| Crystal | Space group | Case | measured | Method | Remark | Result |
|---|---|---|---|---|---|---|
| Cr3B4 | Immm | - | a = 2.952, b = 2.986, c = 13.02 Å (diffraction, on the paper's own axes) | r2SCAN+D4 | - | lattice constant a 2.918 Å; lattice constant b 2.972 Å; lattice constant c 12.842 Å |
| C18H24I2 | P-1 | - | - | r2SCAN+rVV10 | - | distance to the next valence band 0.24 eV |
| InGaS3 | Cmc21 | N on S's site, site 4a at 0 0.28 0.24, in the growth that favours it most | - | r2SCAN+rVV10 with HSE06 band edges | - | formation energy with Fermi level in mid gap 2.06 eV |
| GeOSe | Cc | - | - | r²SCAN | - | field gradient Vzz (Ge) -4.03 ×10²¹ V/m²; field gradient's asymmetry (Ge) 0.77; quadrupole coupling size (Ge) 19.1 MHz; highest NQR line (Ge) 3.02 MHz; field gradient Vzz (O) 12.1 ×10²¹ V/m²; field gradient's asymmetry (O) 0.53 |
| Cu3VTe2S2 | Cmm2 | - | - | r²SCAN | - | elastic constant (C11) 98.6 GPa; elastic constant (C12) 23.9 GPa; elastic constant (C13) 23.9 GPa; elastic constant (C22) 69.9 GPa; elastic constant (C23) 19.9 GPa; elastic constant (C33) 73.3 GPa |
| MgCrV(PO4)2(OH)2 | P-1 | - | - | r2SCAN+U | - | Neel temperature 10 K; mean field temperature 21 K; Curie Weiss temperature 12 K; magnon bandwidth 8.5 meV; fastest magnon speed 0.68 km/s; slowest magnon speed 0.17 km/s |
| NiCo2S4 | Fd-3m | - | - | r²SCAN | - | net moment 0.00 μB per atom |
| Y3GaN2 | P63/mmc | - | - | r²SCAN | - | shear modulus 74.5 GPa; Young's modulus 183 GPa; Poisson ratio 0.23; density 5.59 g/cm³; hydrostatic bulk modulus 113 GPa; universal anisotropy index 0.01 |
| Cu2ScCrO4 | P-3m1 | at T = 300 K | - | r2SCAN+U | - | frequency below which heat is carried (50%) 82 cm-1; frequency below which heat is carried (90%) 244 cm-1 |
| CuSn2As3 | Cc | - | - | r2SCAN with spin–orbit coupling | The undoped crystal's own electrons and holes change the coefficient by 10 μV/K or more up to 10¹⁹ per cm³ at 300 K, up to 10²⁰ at 600 K and up to 10²⁰ at 900 K, and the second set's often at heavier doping and lower temperature too. Those values, of which some even have their sign reversed, hang on the overlap, and on giving electrons and holes the same relaxation time. r2SCAN can close a real gap | undoped Seebeck coefficient (best conducting, 300 K) 5 μV/K; undoped Seebeck coefficient (best conducting, 600 K) -14 μV/K; undoped Seebeck coefficient (best conducting, 900 K) -22 μV/K; undoped Seebeck coefficient (second, 300 K) -157 μV/K; undoped Seebeck coefficient (second, 600 K) -142 μV/K; undoped Seebeck coefficient (second, 900 K) -116 μV/K |
| Ni3RhGe2 | Pmc21 | - | - | r²SCAN | - | electrons per atom (filled shells, Ge 4p) 3.0; band centre from the Fermi level (filled shells, Ge 4p) -4.58 eV |
| PtPS | P213 | - | - | r²SCAN | - | electrons per atom (filled shells, Pt 5d) 8.7; band centre from the Fermi level (filled shells, Pt 5d) -4.74 eV; electrons per atom (filled shells, P 3p) 3.2; band centre from the Fermi level (filled shells, P 3p) -5.66 eV; electrons per atom (filled shells, S 3p) 4.4; band centre from the Fermi level (filled shells, S 3p) -5.37 eV |
| ordered Mg0.25Cd0.75Te | P-43m | sodium atom occupying a cadmium lattice site | - | the study of a defect (r2SCAN+rVV10, against HSE06's band edges, with one trapped carrier's self-interaction removed) | - | defect's formation energy in mid-gap, under the growth that favours it 0.55 eV |
| Heusler LuNi2Sn | - | - | - | r²SCAN | - | electrons per atom (filled shells, Sn 5s) 1.3; band centre from the Fermi level (filled shells, Sn 5s) -8.52 eV; electrons per atom (filled shells, Sn 5p) 3.1; band centre from the Fermi level (filled shells, Sn 5p) -3.67 eV |
| Ca6ZnGa5 | Cmmm | - | - | r²SCAN | metallic, and in good metals electrons carry most of the heat | bulk over shear modulus 1.40; longitudinal sound speed 4.66 km/s; transverse sound speed 2.82 km/s; mean sound speed 3.11 km/s; Debye temperature 320 K; minimum lattice thermal conductivity 0.68 W/(m K) |
| Cs2RbI2 | Cmcm | - | - | rev-vdW-DF2 | - | energy of formation -1.24 eV per atom |
| CaZn3Al2 | Cmcm | - | - | r²SCAN | - | electrons per atom (filled shells, Zn 3d) 10; band centre from the Fermi level (filled shells, Zn 3d) -7.97 eV; electrons per atom (filled shells, Al 3p) 3.2; band centre from the Fermi level (filled shells, Al 3p) -3.56 eV |
| HfVIrAl | F-43m | - | - | r²SCAN | - | nearest neighbours (Hf–Ir) 2.74 Å; nearest neighbours (Hf–V) 2.74 Å; nearest neighbours (V–Al) 2.74 Å |
| Pd2InTe | P-6m2 | wavelength: 633, thickness: 10 | - | GGA-PBEsol | - | yellowness b* 6; chroma C* 6.4; share of sunlight that a flat surface absorbs 41 %; transmittance of daylight through a film 10 nm thick 22 %; width of the hyperbolic range of photon energy 0.00 eV; contrast of the reflectance between polarisations at 633 nm 12 points |
| EuCuScSe2S | Cmcm | - | - | r²SCAN | - | energy of formation -1.75 eV per atom |
| La3GaO | P4/mmm | - | - | r²SCAN | - | states at the Fermi level 0.92 per eV per atom |
| HfSnS4 | Cm | - | - | PBEsol0 | - | calculated band gap 2.61 eV |
| Zr2Co | Immm | - | - | r²SCAN | - | field gradient Vzz (Co) 6.22 ×10²¹ V/m²; field gradient's asymmetry (Co) 0.89; quadrupole coupling size (Co) 63.1 MHz; highest NQR line (Co) 12.4 MHz |
| Ir2Si | Pnma | - | - | PBEsol with spin–orbit coupling | - | superconducting gap 0.072 meV; London penetration depth 87 nm; coherence length 570 nm; Sommerfeld coefficient with phonon enhancement 4.8 mJ/(K² mol of formula units); states of both spins at Fermi level 0.48 per eV per atom; plasma energy 2.7 eV |